DFT results

Calculations on magnesium monosulfide (space group P6$_3$mc) (P = 10 GPa) with r2SCAN meta-GGA yield a volume per atom of 20 Å³/atom. As measured, MgS (Fm-3m) at ambient pressure has a volume of 17.61 Å³/atom (diffraction). With r2SCAN+rVV10, we obtain for Cs$_2$PdSb$_2$ (space group Cmcm) a r.m.s. amplitude of vibration of antimony parallel to the a axis at 298 K of 0.150 Å, a u$_{rms}$(Sb) along b at 298 K of 0.185 Å and a √⟨u_c²⟩ of Sb at 298 K of 0.157 Å. With HSE06 hybrid DFT, we obtain for Ce$_2$PaO$_6$ (space group Immm) a calculated bandgap E$_g$ for a single spin orientation of 4.76 eV. Calculations on TiTaCAs (space group P$\bar{6}$m2) with r2SCAN meta-GGA yield a V$_{zz}$(Ti) of 0.18 ×10²¹ V/m², an EFG asymmetry parameter η at the Ti site of 0.00, a magnitude of C$_Q$(Ti) of 1.06 MHz, a highest NQR transition frequency for Ti of 0.227 MHz, a V$_{zz}$(Ta) of 0.89 ×10²¹ V/m² and an EFG asymmetry parameter η at the Ta site of 0.00.